Calculated properties

Ca2SnO4 (Pbam) by TPSSh → calculated electronic band gap 4.04 eV; vs experiment: band gap = 5.05 eV
hexagonal As1 Au2 Sb1 Sr2 (P-6m2, #187) by HSE06 → calculated electronic band gap 0.00 eV
double perovskite Sr2YNbO6 by HSE06 → calculated electronic band gap 4.89 eV; vs experiment: band gap = 3.9 eV (powder, diffuse reflectance)
trigonal Be1 Mg7 S6 Se2 (P3m1, #156) by r2SCANh → calculated electronic band gap 3.93 eV
triclinic Ca4 Ge7 O28 Si1 Zr4 (P1, #1) by HSE06 → calculated electronic band gap 6.08 eV
cubic In1 Ir1 Ni1 Sc1 (F-43m, #216) by r²SCAN → calculated electronic band gap 0.00 eV
trigonal Co4 Fe2 Mn1 Pt2 (P3m1, #156), biaxial ε∥ = -1%, (0001) plane by HISS → calculated electronic band gap 0.00 eV
rhombohedral Cu1 O2 Pr1 (R-3m, #166) by HSE06 (remark: 4f levels left out) → calculated electronic band gap 3.72 eV